Calculated properties

crystal  symmetry  system  functional  remark  volume [Å³ per atom]  observed
Li2CdGe  Fm-3m  -  r²SCAN  -  16.2  -
Zr4V3CrGe4  C2/m  P = 5 GPa  r²SCAN+rVV10  -  16.1  -
MgZnIn4Se8  R3m  -  r²SCAN  -  25.6  -
GeVS2  P63/mmc  -  r²SCAN  -  17.5  -
CaYNiSe3  C2/m  -  r²SCAN  -  23.0  -
Mg4Au3Ge  P4/mmm  -  r²SCAN  -  17.9  -
GaAlTe2  Cm  NSP calculation  r²SCAN+rVV10  -  31.4  -
L10 CuAu  -  -  r²SCAN  -  14.5  volume = 14.39 Å³/atom (diffraction)
Sc2Co2Ni15  R-3m  -  r²SCAN  -  11.8  -
TiPtNiZn  I-4m2  -  vdW-DF  -  14.5  -
Li11Ga2Al7  R-3m  -  r²SCAN  -  15.6  -
RbZnP  P-6m2  -  PBEsol  -  25.5  -
LuZrN2  P4/mmm  -  HSE06  -  12.6  -
MnNb2Rh3  P4/mmm  -  r²SCAN+rVV10  not the ground state  15.0  -
Rh2CoCu2Al5  Amm2  -  PBEsol  -  12.7  -
Nb2V2C3  C2/m  -  PBEsol  -  11.2  -
In2Al5As4P3  R3m  +1% (0001) biaxial strain  PBEsol  -  23.5  -
BaSnF6  Fm-3m  +1.6% (001) biaxial strain  HSE06  -  24.4  -
Y2Rh3Ir2B4  Fmmm  -  r²SCAN  -  13.6  -
SrGe2  P63mc  -  r²SCAN  -  26.0  SrGe2 (P-3m1): volume = 25.11 Å³/atom (diffraction)
V3Te2Se4  Cm  -  rev-vdW-DF2  -  21.2  -
Hf2RhPt9  P4/mmm  -  r²SCAN  -  15.8  -
Hf3S4Te2  C2/m  +2% biaxial strain in the (100) plane  HSE06+D3(BJ)  -  25.1  -
BaMgNiF6  P-31c  -  r²SCAN+U  -  15.1  -
Al2O3  R3m  -  PET-OMat-S (machine-learned potential)  -  9.3  Al2O3 (R-3c): volume = 8.48 Å³/atom (diffraction)
Bi2O2Se  I4/mmm  -  optB86b-vdW  -  18.7  volume = 18.49 Å³/atom (diffraction)
TiSSe  P21/m  -  r²SCAN+rVV10  -  20.8  -
CdMgZn3O5  P1  +2.4% strain applied along the [010] axis  HSE06  -  12.8  -
La2TaO4Cl3  Pmmn  -  r²SCAN  -  18.7  -
Co(VO)2(PO4)2  P21/c  -  r²SCAN+U  -  11.3  -
Cu3IrIn8  Pm-3m  P = 3 GPa  HSE06  -  20.5  -
Co2Pt  Cmcm  -2.4% uniaxial strain along [100]  MEAM (force field)  -  12.7  -